| Crystal | Symmetry | Case | Theory | Result | experiment |
|---|---|---|---|---|---|
| Ag2PbCl4 | C2/m, no. 12 | - | r2SCAN shifted to the HSE06 gap with spin–orbit coupling | onset of direct absorption at 1 per μm 3.81 eV; theoretical onset above band gap 0.16 eV; onset of direct absorption at 10 per μm 4.09 eV; direct absorption at 589 nm 0.00 per μm; efficiency of an ideal solar cell 0.5 μm thick by direct absorption 0.2 % | - |
| TlBaCu2Cl6 | C2/c | - | r2SCAN+U+rVV10 | mean Bader charge (Tl) 0.77 e; mean Bader charge (Ba) 1.62 e; mean Bader charge (Cu) 0.81 e; mean Bader charge (Cl) -0.67 e | - |
| Hf2CuAg3 | P4mm, no. 99 | - | DFT (r2SCAN) | nearest neighbours (Hf–Ag) 2.75 Å; nearest neighbours (Cu–Ag) 2.78 Å; nearest neighbours (Ag–Ag) 2.82 Å | - |
| orthorhombic Ca3AsN | - | - | DFT (r2SCAN) | bulk over shear modulus 1.32; longitudinal sound speed 6.35 km/s; transverse sound speed 3.90 km/s; mean sound speed 4.30 km/s; Debye temperature 462 K; minimum lattice thermal conductivity 1.0 W/(m K) | - |
| ScAuAl2 | P4/mmm | - | DFT (r2SCAN) | permittivity at 633 nm (ε1) -6.0; permittivity at 633 nm (ε2) 18 | - |
| NbNi9Ga2 | P4/mmm, no. 123 | - | DFT (r2SCAN) | energy of formation -0.30 eV per atom | - |
| RuCu2Al3 | P4/mmm, no. 123 | - | DFT (r2SCAN) | mean Bader basin volume (Ru) 23.4 Å³; mean Bader basin volume (Cu) 17.2 Å³; mean Bader basin volume (Al) 6.9 Å³ | - |
| C6H6KLiO7 | P-1, no. 2 | - | r2SCAN+rVV10 | elastic constant (C11) 74.6 GPa; elastic constant (C12) 48.4 GPa; elastic constant (C13) 13.6 GPa; elastic constant (C22) 63.3 GPa; elastic constant (C23) 16.5 GPa; elastic constant (C33) 40.5 GPa | - |
| K2Hg3Br8 | C2/m, no. 12 | - | r2SCAN+rVV10 | hole mass (along c) 1.3 m_e; hole mass (along b) 1.4 m_e; hole mass (normal to the bc plane) 9.2 m_e | - |
| LiBaCaNbO5 | P4/nmm | (101) surface | DFT (r2SCAN) | surface ionization energy 4.45 eV | - |
| ScGaTeO6 | P-31c, no. 163 | - | DFT (r2SCAN) | volume 11.2 Å³ per atom | - |
| Nd10OSe14 | I4_1/acd, no. 142 | - | r2SCANh | volume 25.6 Å³ per atom | volume = 25.10 Å³/atom (293 K, diffraction) |
| perovskite YScO3 | - | - | DFT (r2SCAN) | elastic constant (C11) 351 GPa; elastic constant (C12) 125 GPa; elastic constant (C13) 127 GPa; elastic constant (C22) 238 GPa; elastic constant (C23) 116 GPa; elastic constant (C33) 303 GPa | - |
| B2NP | P-4m2, no. 115 | ε_biax = -1.2% in the (110) plane | GFN1-xTB (tight binding) | volume 8.6 Å³ per atom | - |
| Cs2PaNp3O12 | P-1, no. 2 | - | r2SCAN+U | mean Bader charge (Cs) 0.93 e; mean Bader charge (Pa) 2.99 e; mean Bader charge (Np) 2.83 e; mean Bader charge (O) -1.11 e | - |
| HfPt9Zn2 | P4/mmm, no. 123 | - | DFT (r2SCAN) | absorption of a small sphere in water (400 to 700 nm) 9.6 μm²/μm³; absorption of a small sphere in water (700 to 1350 nm) 5.0 μm²/μm³ | - |
| LaScCu2 | R-3m, no. 166 | - | DFT (r2SCAN) | mean Bader basin volume (La) 24.9 Å³; mean Bader basin volume (Sc) 14.6 Å³; mean Bader basin volume (Cu) 23.9 Å³ | - |
| Cu3VTe3Se | R3m, no. 160 | holes | HSE06 with spin–orbit coupling | highest power factor over relaxation time (300 K) 6.6 ×10¹⁰ W/(m K² s); highest power factor over relaxation time (600 K) 20 ×10¹⁰ W/(m K² s); highest power factor over relaxation time (900 K) 33 ×10¹⁰ W/(m K² s) | - |
| LaYNi4 | F-43m, no. 216 | - | DFT (r2SCAN) | permittivity at 633 nm (ε1) 2.7; permittivity at 633 nm (ε2) 24 | - |
| LaNiIn4 | Pmma, no. 51 | - | DFT (r2SCAN) | plasma frequency 3.11 eV; rms Fermi velocity 3.76 ×10⁵ m/s; resistivity times mean free path 21.1 ×10⁻¹⁶ Ω m²; lowest plasma frequency 2.40 eV; highest plasma frequency 3.57 eV; resistivity times mean free path along best axis 16.3 ×10⁻¹⁶ Ω m² | - |
| CuC3NH4I | P-1, no. 2 | - | r2SCAN+rVV10 | electron mass (at 24° from the normal to the bc plane) 2.5 m_e; electron mass (at 22° from c) 3.9 m_e; electron mass (normal to the ac plane) 22 m_e | - |
| RbKPdTeO5 | Pmmn, no. 59 | - | r2SCAN, with faces that a learned potential relaxed and DFT didn't | formation energy of a 5 nm particle, from slabs that a learned potential relaxed and DFT didn't -1.233 eV per atom | - |
| NaBa4Sb3O12 | Im-3m, no. 229 | (100)-oriented surface, outermost layer half a layer of Ba4O2, subsurface O, from the bulk band edges | hybrid DFT (HSE06) | surface electron affinity 1.47 eV | - |
| NiMnVS4 | Imma, no. 74 | - | DFT (r2SCAN) | plasma frequency 1.23 eV; rms Fermi velocity 1.96 ×10⁵ m/s; resistivity times mean free path 69.1 ×10⁻¹⁶ Ω m²; lowest plasma frequency 1.03 eV; highest plasma frequency 1.33 eV; resistivity times mean free path along best axis 59.5 ×10⁻¹⁶ Ω m² | - |